{"formula": "boron nitride", "sg": "P-6m2", "case": "-1.5% biaxial strain in the (0001) plane", "xc": "rev-vdW-DF2", "average volume per atom [A^3/atom]": 9, "measured": "unstrained BN (F-43m): volume = 5.91 Å³/atom (diffraction)"}
{"formula": "NaLi2AlF6", "sg": "Pc", "xc": "r2SCAN+rVV10", "heat of formation [eV per atom]": -3.5}
{"formula": "hcp yttrium", "sg": "P63/mmc", "xc": "PBEsol", "e-ph resistivity at 300 K (I ∥ c) [uOhm cm]": 32.61, "electron-phonon coupling constant λ": 0.669, "electron mean free path at 300 K [nm]": 2.166, "measured": "resistivity = 35.5 μΩ cm (along c, 295 K, handbook value), electron–phonon coupling constant = 0.3 (α)"}
{"formula": "RbPt2HgTl", "sg": "I-4m2", "xc": "r2SCAN", "density [g cm⁻³]": 11.58, "cohesive energy Ec [eV per atom]": 3.07, "electronic density of states at the Fermi level N(EF) [per eV per atom]": 0.36}